Computed values

r2SCAN+U gives RbCoTc2O8 (space group P-3) an E_form of -1.7 eV per atom. r²SCAN gives Hf4Zn2O (space group C2/m) an E_form of -0.9 eV per atom. HSE06 gives Ta2W3Co4 (space group P-3m1) an E_form of -0.1 eV per atom. r2SCAN+rVV10 predicts that Rb2PoI6 (space group I4/m) has an E_form of -0.9 eV per atom. r²SCAN gives a configurationally random alloy of Sn0.619Si0.381O2 (space group P42/mnm) an E_form of -2.1 eV per atom. r²SCAN predicts that Ba3CaNi (space group Pm-3m) has an E_form of 0.1 eV per atom. PBEsol predicts that Cs2Au2HfSe4 (space group C222) has an E_form of -0.9 eV per atom. r2SCAN+rVV10 gives Li3CaCuTe3 (space group R3m) an E_form of -1.1 eV per atom. r²SCAN predicts that Na3Mg2OsO6 (space group C2/m) has an E_form of -2.1 eV per atom. r²SCAN predicts that Sr3Au2Mg2P4 (space group P-3m1) has an E_form of -1.1 eV per atom. LDA predicts that NbSn2 (space group I4/mmm) (remark: doubtful: it includes the strain energy of another functional's geometry) has an E_form of -0.2 eV per atom. r²SCAN predicts that Ba4SrAs4 (space group Cmce) has an E_form of -1.4 eV per atom. PBE gives Lu5Ge3 (space group P63/mcm) an E_form of -0.8 eV per atom. Measurements on it find a formation enthalpy of -745 kJ/mol (at 298 K). r2SCAN+rVV10 gives TlLa4Cl5 (space group C2/m) an E_form of -2.0 eV per atom. r2SCAN+rVV10 gives TmAgTe2 (space group P-3m1) an E_form of -1.0 eV per atom. r²SCAN predicts that RbV12S4 (space group Cmmm) has an E_form of -0.6 eV per atom.